Crystal & Symmetry & Theory & Volume per atom [Å³/atom] & observed \\
\hline
Cs2Pt3US6 & Fmmm & r²SCAN+rVV10 & 26 & volume = 25.85 Å³/atom (101 K, diffraction) \\